Fe₄CoZnO₈ in F4̄3m by r²SCAN+U and HSE06 (remark: signs depend on the cell's orientation) -> piezoelectric stress constant (e14) -0.02 C m⁻²
Pd₄WTi₅ in P4/mmm by r2SCAN -> atomic volume 15.8 Å^3/atom
L12 Rh₃Ta by PBEsol with spin–orbit coupling -> Tc (μ* = 0.10) 0.00 K, Tc (μ* = 0.16) 0.00 K
HgCu₂GeTe₃S in Cm by r²SCAN+rVV10 -> density of states at the Fermi level with spin-orbit coupling 0.017 per eV per atom
(112̄0)-oriented CdBaOTe surface in R3m by RPBE (remark: relaxed again to a volume 13% larger than its try's) -> energy of hydrogen adsorption with the revised Perdew–Burke–Ernzerhof (RPBE) functional 0.08 eV
ordered Pt₃In₀.₅Al₀.₅ in P4/mmm by r2SCAN -> bulk modulus K 231 GPa
B2 RuGa in Pm-3m by vdW-DF-cx -> atomic volume 13.5 Å^3/atom; vs observed: volume = 13.64 Å³/atom (diffraction)
Ba3BiFe2O8 in P-3m1 by r²SCAN with spin–orbit coupling -> orbital moment per Bi atom (M ∥ c) 0.009 μB, orbital contribution to the Bi magnetic moment with spins oriented along the a axis 0.009 μB
argyrodite Cu₇PSe₆ in P2₁3 by r2SCAN -> mass density 6.18 g/cm^3
SmNdNa₂S₄ in P2/m by r2SCAN -> effective mass of holes normal to the (100) plane 0.98 m0, hole mass along the b-axis 1.9 m0, hole effective mass along the c axis 1.9 m0
NiWP₂ in P6₃/mmc by r2SCAN -> plasma energy ħω_p 3.5 eV, rms Fermi velocity √⟨v_F²⟩ 0.52 ×10⁶ m/s, DOS at EF summed over both spin channels 0.23 per eV per atom, electron-phonon coupling parameter λep 0.28, transport electron-phonon coupling constant 0.27, median phonon energy weighted by α_tr²F(ω)/ω 15 meV
(101̄2)-oriented VCa₂O₃ surface in P3̄m1 by r²SCAN+U -> surface ionisation energy 1.96 eV
Mn₃GeN in Cmcm by r2SCAN -> mass density 6.49 g/cm^3, formation energy with respect to competing phases -16 meV per atom, atomization energy per atom 4.07 eV per atom, density of states at the Fermi level 0.35 per eV per atom
(101)-oriented Au₄Rh surface in I4/m, 10.2 Å film by HSEsol -> computed energy band gap 0.00 eV
rock-salt cadmium(II) selenide, -1.2% biaxial strain in the (110) plane by PBEsol (remark: without LO-TO splitting) -> highest optical phonon frequency at Γ 118 cm⁻¹; vs observed: unstrained CdSe (wurtzite, P63mc): zone-centre TO phonon = 166 cm⁻¹ (single crystal, A1)
AlRhVHf in F4̄3m by r²SCAN with spin–orbit coupling -> orbital contribution to the Hf magnetic moment with spins oriented along the a axis 0.004 μB, orbital contribution to the V magnetic moment with spins oriented along the a axis -0.046 μB, orbital contribution to the Rh magnetic moment with spins oriented along the a axis -0.004 μB